First-principles data

wurtzite ZnO [P63mc] by PBEsol => lowest optical phonon at the zone centre (negative if imaginary) 87.43 cm⁻¹, mean lattice thermal conductivity at 300 K 47.13 W/(m K), lattice thermal conductivity across the c axis at 300 K 44.66 W/(m K), lattice thermal conductivity along the c axis at 300 K 52.07 W/(m K), mean lattice thermal conductivity at 300 K with a single isotope of each element 52.29 W/(m K) [experiment: thermal conductivity 0.54 W/(cm K) (wurtzite, 300 K), thermal conductivity 60 W/(m K) (wurtzite, in the basal plane), thermal conductivity 54 W/(m K) (single crystal, along c, 300 K)]
trigonal BeZnS2 [P3m1, trigonal] by PBEsol+D3(BJ) => mean electron mass 0.48 electron masses
rhombohedral NiBrI [R3m, rhombohedral], +1.5% equibiaxial strain in (0001) by PBE+D3(BJ) => largest spin moment on one atom 1.263 μB, energy relative to the unstrained cell 3.316 meV/atom, mean in-plane stress, positive in tension 1.413 GPa
rhombohedral Bi2Te3 [R3m, rhombohedral] by rev-vdW-DF2 => density 7.58 g/cm³ [experiment: Bi2Te3 (tellurobismuthite, R-3m): density 7.642 g/cm³ (natural mineral, Dahlonega)]
K3Li4Fe2S6 [C2/m] by r2SCAN => volume 20.9 Å³ per atom
monoclinic Ti2NiCu [P21/m, monoclinic] by PBE => density 6.48 g/cm³, energy above competing phases 48 meV/atom, cohesive energy 4.94 eV/atom, states at Fermi level 1.14 per eV per atom
LiMnAlAs2 [P-4m2] by r2SCAN => density 3.92 g/cm³, cohesive energy 3.43 eV/atom
cubic Mg6Ni8Zn8Ge7 [Fm-3m, cubic] by r2SCAN => energy of formation -0.10 eV per atom
trigonal HfWCN [P3m1, trigonal] by MACE-MPA-0 (machine-learned potential) => shear modulus (Hill average) 85.10 GPa, Young's modulus (Hill average) 225.2 GPa, elastic constant C11 362.4 GPa, elastic constant C12 111.8 GPa, elastic constant C13 124.4 GPa, elastic constant C33 488.5 GPa
tetragonal YScGa2N4 [P4mm, tetragonal], lattice fixed to that of YScIn2N4 by PBEsol (remark: doubtful: the gap is so narrow that the bands may be inverted) => mean electron mass 0.12 electron masses
cubic BP, [111] axis strained uniaxially by -3% by revPBE => computed smallest direct gap 3.071 eV [experiment: BP (F-43m): smallest direct gap 4.25 eV (film, photo- and electroreflectance)]
orthorhombic TlTaB2O6 [Ama2, orthorhombic] by r2SCAN => density 5.96 g/cm³, energy above competing phases 7 meV/atom, cohesive energy 6.49 eV/atom
tetragonal LaOsPO [P4/nmm, tetragonal] by r2SCAN => net moment 0.00 μB per atom
orthorhombic Pb4OSe3 [Pmmn, orthorhombic] by r2SCAN => energy of formation -0.77 eV per atom
Li2BaSn [Pmmn] by r²SCAN+rVV10 => energy above competing phases -36 meV/atom, states at Fermi level 0.07 per eV per atom
orthorhombic MgVMoO4 [C2221, orthorhombic] by a study of an altermagnet's splitting in HSE06 (with r²SCAN+U's k-mesh correction) (remark: from a coarse k-mesh) => mean altermagnetic splitting in HSE06 0.027 eV
tetragonal NbP [I41md, tetragonal] by PBEsol => energy of formation -1.11 eV per atom
tetragonal Cs2OsCl4F2 [I4/mmm, tetragonal] by r²SCAN+rVV10 => net moment 0.00 μB per atom
rhombohedral KLi6AsSe2 [R-3m, rhombohedral] by the RPA on the volume (on PBEsol's orbitals) => volume by the RPA 18.02 Å³ per atom
orthorhombic Lu3Y2In3 [Cmcm, orthorhombic] by r2SCAN => density 7.83 g/cm³, cohesive energy 4.05 eV/atom, states at Fermi level 0.807 per eV per atom
TiMn2AlC2 [P63/mmc] by r2SCAN => largest atomic moment 2.08 μB, magnetisation 0.00 T, size of the spin polarisation at Fermi level 0.0 %, lead of parallel spins over the best other order -40 meV per magnetic atom
β-InSe [P63/mmc, hexagonal] by PBE+D3(BJ) => bulk modulus 26 GPa [experiment: InSe (3-layer polytype, R3m): bulk modulus 35 GPa (ultrasonic measurement)]
cubic LiAlSi [F-43m, cubic], at p = 5 GPa by PBEsol => volume 16.1 Å³ per atom [experiment: LiAlSi (F-43m) at ambient pressure: volume 17.38 Å³/atom (diffraction)]
rhombohedral Rb2Ba2BiI3 [R-3m, rhombohedral] by r²SCAN+rVV10 => density 4.54 g/cm³, energy above competing phases 0 meV/atom, cohesive energy 3.27 eV/atom
rhombohedral CaMgTe2 [R-3m, rhombohedral] by r2SCAN => electronic permittivity by r2SCAN 6.60
orthorhombic Pr3Ga5O12 [Pmc21, orthorhombic] by r2SCAN (remark: 4f levels left out) => computed band gap 2.84 eV
trigonal KAu3S2 [P-3m1, trigonal] by HSE06 => volume 29.6 Å³ per atom
La3Mg2SbO9 [P1] by r2SCAN => density 6.36 g/cm³, energy above competing phases 15 meV/atom, cohesive energy 5.98 eV/atom
low quartz (SiO2), -1.5% equibiaxial strain in (0001) by Vashishta (force field) => volume 12.3 Å³ per atom [experiment: unstrained SiO2 (P3221): volume 12.57 Å³/atom (diffraction)]
orthorhombic Cs2AgVTe4 [Fddd, orthorhombic] by PBE => volume 41.5 Å³ per atom
rocksalt RbBr, at p = 3 GPa by HSE06@PBE => computed smallest direct gap 5.876 eV [experiment: RbBr (rocksalt, Fm-3m) at ambient pressure: band gap 7.4 eV]
rhombohedral HfTa2W2C5 [R-3m, rhombohedral], spin-restricted by r2SCAN => density 14.55 g/cm³, cohesive energy 8.01 eV/atom, states at Fermi level 0.32 per eV per atom